With r2SCAN meta-GGA, we obtain for Hf₃Zr₃MnTe₂ (P6̄2m) an E_above_hull of 99 meV atom⁻¹, an atomization energy per atom of 5.30 eV/atom, a D(EF) of 0.55 per eV per atom, a Sommerfeld parameter γ from the bare DOS at EF of 11.70 mJ/(mol K²), a crystallographic density Dx of 9.77 g/cm^3 and a SOC-corrected formation energy of -0.412 eV/atom.
With r2SCAN meta-GGA, we obtain for ordered Hf₀.₇₅Zr₀.₂₅O₂ (P1) an isochoric molar heat capacity at 50 K of 7.5 J/(mol K), an isochoric molar heat capacity at 100 K of 21.6 J/(mol K), an isochoric molar heat capacity at 200 K of 44.1 J/(mol K), an isochoric molar heat capacity at 298 K of 56.4 J/(mol K), an isochoric molar heat capacity at 600 K of 69.0 J/(mol K) and an isochoric molar heat capacity at 1000 K of 72.6 J/(mol K).
Calculations on chromium sesquioxide (Cr2O3) (R3̄c) with harmonic phonons (r²SCAN+U, with PBEsol+U's Born charges) yield a first phononic bandgap edge ratio f_upper/f_lower from r2SCAN+U (1 when there is no gap) of 1.09, a zero-point energy (r2SCAN+U) of 79.4 meV atom⁻¹, a S_vib (298 K, r2SCAN+U) of 66.5 J/(mol K) and a phonon heat capacity at 298 K in the harmonic approximation (r2SCAN+U) of 87.5 J/(mol K). Measurements on it find a standard entropy of 81.2 J/(mol K) (hexagonal, 298 K) and a heat capacity of 118.74 J/(mol K) (298 K).
With harmonic phonons in HSE06 (as a correction to r²SCAN's), we obtain for MgNb2O6 (Pbcn) a vibrational entropy at 298 K (HSE06) of 150.3 J/(mol K), a harmonic vibrational specific heat Cv at T = 298 K calculated with HSE06 of 164.7 J/(mol K), an upper-to-lower edge frequency ratio of the lowest phonon band gap (HSE06, 1 if no gap) of 1, a highest Γ-point phonon frequency without LO-TO splitting (HSE06) of 930 cm⁻¹, a HSE06 most negative phonon frequency (0 if no imaginary modes) of 0 cm⁻¹ and a wavenumber of the lowest-lying q = 0 optical phonon at the HSE06 level (negative for an unstable mode) of 74 cm⁻¹. In experiments on MgNb2O6 (Pbcn), the highest zone-centre phonon is 906.8 cm⁻¹ (powder, doped, Raman).
Calculations on Nb2Se (C2/m) with r2SCAN meta-GGA yield an isochoric molar heat capacity at 50 K of 17.1 J/(mol K), an isochoric molar heat capacity at 100 K of 45.9 J/(mol K), an isochoric molar heat capacity at 200 K of 65.4 J/(mol K), an isochoric molar heat capacity at 298 K of 70.5 J/(mol K), an isochoric molar heat capacity at 600 K of 73.8 J/(mol K) and an isochoric molar heat capacity at 1000 K of 74.4 J/(mol K).
Calculations on KLa2TaO6 (C2/m) with r2SCAN meta-GGA yield a phonon contribution to the entropy (T = 50 K) of 19 J/(mol K), a phonon contribution to the entropy (T = 100 K) of 68 J/(mol K), a phonon contribution to the entropy (T = 200 K) of 162 J/(mol K), a phonon contribution to the entropy (T = 298 K) of 237 J/(mol K), a phonon contribution to the entropy (T = 600 K) of 393 J/(mol K) and a phonon contribution to the entropy (T = 1000 K) of 515 J/(mol K).
With r2SCAN meta-GGA, we obtain for Hf₂FeNi₉ (P4/mmm) an E_above_hull of 40 meV atom⁻¹, an atomization energy per atom of 5.28 eV/atom, a D(EF) of 0.31 per eV per atom, a Sommerfeld parameter γ from the bare DOS at EF of 8.8 mJ/(mol K²), a crystallographic density Dx of 10.82 g/cm^3 and a SOC-corrected formation energy of -0.341 eV/atom.
Calculations on titanium(IV) carbide (TiC) (I4/mmm) with PBEsol+DMFT yield a Sommerfeld coefficient of 0.680 mJ/(mol K²). Experimentally, TiC (B1 (NaCl type), Fm-3m) has a Sommerfeld coefficient of 0.51 mJ/(mol K²).
Calculations on MnFe (P4/mmm) with r2SCAN meta-GGA yield a directionally averaged linear coefficient of thermal expansion (CTE) at room temperature of 9.433 ppm/K, a Grüneisen coefficient at a temperature of 300 K of 2.270, a Cp at room temperature of 48.88 J/(mol K) and a S(298.15 K) of 55.82 J/(mol K).
With PBEsol+DMFT, we obtain for a (10-11) film of Cr2Pd2C (about 7 Å thick (on the ordered crystal's own axes), with Fe for the outermost Cr) a Sommerfeld coefficient of 29.385 mJ/(mol K²).
With r²SCAN+rVV10, we obtain for Ba₃GeS₅ (I4/mcm) a phonon contribution to the entropy (T = 50 K) of 49.5 J/(mol K), a phonon contribution to the entropy (T = 100 K) of 131.4 J/(mol K), a phonon contribution to the entropy (T = 200 K) of 252.0 J/(mol K), a phonon contribution to the entropy (T = 298 K) of 333.0 J/(mol K), a phonon contribution to the entropy (T = 600 K) of 484.2 J/(mol K) and a phonon contribution to the entropy (T = 1000 K) of 596.7 J/(mol K).
With r2SCAN meta-GGA, we obtain for SnPb2SiO8 (C2/m) a lowest zone-centre optic mode frequency (negative when imaginary) of 68.94 cm⁻¹, a directionally averaged linear coefficient of thermal expansion (CTE) at room temperature of 5.492 ppm/K, a Grüneisen coefficient at a temperature of 300 K of 1.104, a Cp at room temperature of 225.0 J/(mol K) and a S(298.15 K) of 223.9 J/(mol K).